## Be₂CdSe₃ [Fdd2], selenium vacancy, 16b site (0.0, 0.26, 0.14)
r2SCAN with HSE06 band edges results
remark: further charges may be stable
(2+/0) transition level above the valence band: 1.31 eV
(2+/0) transition level below the conduction band: 2.03 eV
(0/−) acceptor level above the valence band: 2.73 eV
(0/−) acceptor level below the conduction band: 0.61 eV
(−/2−) double acceptor level above the valence band: 3.18 eV
(−/2−) double acceptor level below the conduction band: 0.16 eV

## Ni₅PtZn₆ [Cmmm]
r2SCAN meta-GGA results
mean Bader atomic volume of nickel: 12.1 Å³
mean Bader atomic volume of platinum: 18.3 Å³
mean Bader atomic volume of zinc: 11.0 Å³

## C₂MgMnO₆ [R3̄], sulfur-on-oxygen substitution, 1 in every 18 substituted
TASK results
total magnetic moment per cell: 15 Bohr magnetons
maximum site-projected spin moment: 4.684 Bohr magnetons

## Al₅Fe₂Ti [I4/mmm]
r2SCAN meta-GGA results
magnetization: 0.46 T
electron spin polarisation at ε_F: -53 %

## AuCu3-type NdPt₃
r2SCAN meta-GGA results
⟨q_Bader⟩(Nd): 1.66 e
⟨q_Bader⟩(Pt): -0.55 e

## wurtzite CdS [P63mc], S 2p3/2 core level
HSE06 hybrid DFT results
E_B referred to the valence-band maximum (VBM): 159.96 eV

## BLi₂Pt₃ [P4₃32]
optB86b-vdW results
length of lattice vector a: 6.803 angstrom
measured: a = 6.755 Å

## CuGdRbSe₃ [Cmcm]
r2SCAN+rVV10 results
Gd quadrupolar coupling constant C_Q (absolute value): 145 MHz
highest Gd NQR frequency: 72.7 MHz
EFG tensor eigenvalue V_zz for Cu: 3.44 ×10²¹ V/m²
η_Q(Cu): 0.38
Cu quadrupolar coupling constant C_Q (absolute value): 18.3 MHz
highest Cu NQR frequency: 9.36 MHz

## C₃Si₂Ti [P6₃mc]
GGA-PBEsol results
m_e*: 1.26 m₀

## Ge₂OS₆Sr₂Zn [P4̄2₁m]
r2SCAN meta-GGA results
α_e: 1.16
electron polaron binding energy E_p: 42 meV
electron polaron effective mass: 0.37 m₀
dimensionless Fröhlich hole–phonon coupling constant: 3.42
polaron binding energy E_p (holes): 127 meV

## zincblende CdSe [F4̄3m]
SCAN+rVV10 results
calculated bandgap: 0.9 eV
measured: band gap = 1.67 eV (zincblende)

## LaSi₂Zn [I4₁/amd]
r2SCAN meta-GGA results
electronic density of states at the Fermi level N(E_F): 0.32 per eV per atom

## BiCu₂ [P6₃/mmc]
PET-OMAD-S (machine-learned potential) results
ΔH_f: 0.3 eV atom⁻¹

## BaCrO₆SnSr [F4̄3m]
HSE03 results
maximum site-projected spin moment: 2.237 Bohr magnetons

## CaGaIrSn [Cmc2₁], under 1 GPa pressure
HSE06 hybrid DFT results
calculated bandgap: 0.0 eV

## Al₈W [I4/mmm]
SevenNet-0 (machine-learned potential) results
remark: doubtful: it relaxed to a cell whose proportions differ from the given one's by over 8%
ΔH_f: -0.1 eV atom⁻¹

## Fe₆TaZr₂ [P3̄m1]
r2SCAN+DMFT at 600 K with a fixed double counting results
spectral weight on magnetic ions normalised to the total at the poorer edge of the DMFT energy gap, assigned 0 if there is no gap or a broad band sets it: 0.00 %

## AlInSe₃ [C2/m]
r2SCAN+rVV10 shifted to the HSE06 gap results
calculated offset of the absorption onset above the band gap: 0.21 eV
optical absorption edge at 10 μm⁻¹ (direct transitions only): 2.35 eV
optical absorption coefficient for vertical transitions at a wavelength of 589 nm: 3.0 per μm
ideal solar cell efficiency η (thickness L = 0.5 μm, direct absorption): 23.4 %

## InNiO₃ [Pnma]
r2SCAN+U results
3d orbital population per Ni atom (occupied states): 8.1
centroid of the occupied Ni 3d PDOS (E_F = 0): -3.66 eV
5s orbital population per In atom (occupied states): 0.6
centroid of the occupied In 5s PDOS (E_F = 0): -5.45 eV
5p orbital population per In atom (occupied states): 0.7
centroid of the occupied In 5p PDOS (E_F = 0): -4.03 eV

## MgRhB [P6222]
r2SCAN meta-GGA results
ħω_p: 2.1 eV
RMS Fermi speed: 0.30 ×10⁶ m/s
logarithmic average phonon frequency ω_log: 20 meV
coupling-weighted RMS phonon energy: 31 meV
EPC constant λ × second moment of the phonon energy ⟨ω²⟩: 540 meV²
phonon energy ħω where cumulative λ(ω) reaches λ/2: 17 meV

## As₂OSr₄ [P4/nmm], (101) face
r2SCAN meta-GGA results
surface energy γ: 0.5 J m⁻²

## CuAuTe2 [C2/m]
r2SCAN+rVV10 results
remark: elastically unstable
elastic constant C44: 5.7 GPa
elastic constant C55: 29.5 GPa
elastic constant C66: -7.8 GPa
elastic constant C15: -16.1 GPa
elastic constant C25: 4.9 GPa
elastic constant C35: -6.1 GPa

## MgZn7O8 [P3m1], (10-10) surface, ending in MgZnO2 over Zn2O2, from the bulk band edges
HSE06 hybrid DFT results
surface ionization potential (IP): 6.5 eV

## K2PuBr6 [C2/m]
r2SCAN+rVV10 results
m_e*: 16.00 m₀